Simulation summary

When the yttrium iodide YI3 [R-3] is calculated with r2SCAN+rVV10, the net magnetic moment is 0.00 μB/atom. When orthorhombic SiS2 (+3% [100] uniaxial strain) is calculated with DFT-LDA (remark: doubtful: it relaxed to a cell whose proportions differ from the given one's by over 8%; without LO-TO splitting), the highest zone-center phonon frequency is 621 cm-1. Experimentally, unstrained SiS2 (bulk chain structure of edge-sharing tetrahedra, Ibam) has a highest zone-centre phonon of 630 cm⁻¹ (Raman). When pyrite-type PtBi2 is calculated with r2SCAN meta-GGA, the phonon-limited resistivity at 300 K is 23.0 μΩ cm. Experimentally, it has a resistivity of 40 μΩ cm (single crystal, 300 K, dc transport in the). We ran r2SCAN+rVV10 on Sr2BiMnSe5 [Cmc21] and found that its states at Fermi level with spin-orbit coupling is 0.33 per eV per atom. We ran HSE06 hybrid DFT on paramelaconite (Cu4O3) (remark: in its own antiferromagnetic order) and found that its net magnetic moment is 0.00 μB/atom. When LiAlP2S6 [C2/c] (at 600 K) is calculated with r2SCAN+rVV10, the median speed (heat carriers along the best direction) is 2.7 km/s and the median lifetime (heat carriers along the best direction) is 3.7 ps. We ran GGA-PBEsol on neutral V_Te in LaYSbTe [R3m] (28 atoms/cell) and found that its density of states within about 0.4 eV of the Fermi level is 0.482 states/eV per atom. When Ba6BiAs2P [P21/c] is calculated with r2SCAN+rVV10, the electrons per atom (filled shells, As 4s) is 1.8, the band centre from the valence band top (filled shells, As 4s) is -8.69 eV, the electrons per atom (filled shells, As 4p) is 4.9, the band centre from the valence band top (filled shells, As 4p) is -0.71 eV, the electrons per atom (filled shells, P 3p) is 5.0 and the band centre from the valence band top (filled shells, P 3p) is -0.95 eV. When Hf3Zr3IrBi2 [P-62m] is calculated with r2SCAN meta-GGA, the field gradient Vzz (Hf) is -13.7 ×10²¹ V/m², the field gradient's asymmetry (Hf) is 0.56, the quadrupole coupling size (Hf) is 1118 MHz, the highest NQR line (Hf) is 232 MHz, the field gradient Vzz (Zr) is 6.70 ×10²¹ V/m² and the field gradient's asymmetry (Zr) is 0.77. When a Pt2B (0001)/Ru (10-11) junction is calculated with r2SCAN+rVV10, the work of separation is 4.55 J/m², the shortest distance across is 2.65 Å and the contact potential is 0.36 eV. We ran r2SCAN+U on Sr3Cr(BO3)3 [R-3] (T = 600 K) and found that its frequency below which heat is carried (50%) is 61 cm-1 and its frequency below which heat is carried (90%) is 169 cm-1. We ran r2SCAN meta-GGA on Gd3FeGaS7 [P63] and found that its net magnetic moment is 0.58 μB/atom. We ran r2SCAN meta-GGA on RbMn5Se8 [C2/m] and found that its mean Bader basin volume (Rb) is 27.7 Å³, its mean Bader basin volume (Mn) is 11.3 Å³ and its mean Bader basin volume (Se) is 29.2 Å³. When conduction-band electrons in Ca3Ge2As4 [P21/c] is calculated with HSE06 hybrid DFT, the Seebeck coefficient at 600 K (doping 1e+18 per cm³) is -622 μV/K, the Seebeck coefficient at 600 K (doping 1e+19 per cm³) is -424 μV/K, the Seebeck coefficient at 600 K (doping 1e+20 per cm³) is -231 μV/K and the Seebeck coefficient at 600 K (doping 1e+21 per cm³) is -59 μV/K. We ran EV93 on the Ti-In compound Ti7In4 [R-3m] and found that its net magnetic moment is 0.20 μB/atom. We ran optB86b-vdW on Mo2SiSe2S4 [P-3m1] and found that its volume is 18.8 Å³/atom. We ran DFT-LDA on Mg3Sr3As4P2 [P-62m] (remark: doubtful: it includes the strain energy of another functional's geometry) and found that its formation energy is -0.81 eV/atom. We ran r2SCAN+rVV10 on Fd-3m MgAl2O4(110) on P-4m2 AlInAs2(112) [zincblende (110)] and found that its work of separation is 1.39 J/m², its shortest distance across is 1.80 Å and its interface dipole is -0.55 eV. We ran r2SCAN meta-GGA on the calcium scandium niobium oxide Ca2ScNbO6 [Fm-3m] (remark: doubtful) and found that its hole mass (harmonic mean over directions) is 1.290 m_e. We ran r2SCAN meta-GGA on the Y-Cu-Zn compound Y2Cu2Zn [P4/mbm] and found that its plasma frequency is 4.23 eV, its rms Fermi velocity is 3.96 ×10⁵ m/s, its resistivity times mean free path is 12.3 ×10⁻¹⁶ Ω m², its lowest plasma frequency is 3.67 eV, its highest plasma frequency is 5.16 eV and its resistivity times mean free path along best axis is 8.64 ×10⁻¹⁶ Ω m². When the cobalt tin antimonide CoSn6Sb [C2/m] is calculated with r2SCAN meta-GGA, the electrons per atom (filled shells, Sb 5s) is 1.6, the band centre from the Fermi level (filled shells, Sb 5s) is -9.50 eV, the electrons per atom (filled shells, Sb 5p) is 3.4 and the band centre from the Fermi level (filled shells, Sb 5p) is -3.21 eV. We ran HSE06 hybrid DFT on NiPd2F9 [P321] and found that its computed least direct gap is 0.72 eV. When neutral V_O in lutetium zirconium oxide Lu2ZrO5 [C2/c] (oxygen chemical potential at its upper limit) is calculated with r2SCAN meta-GGA, the formation energy is 7.08 eV. When the rubidium manganese fluoride RbMnF4 [P21/c] is calculated with r2SCAN+U, the formation energy is -2.97 eV/atom.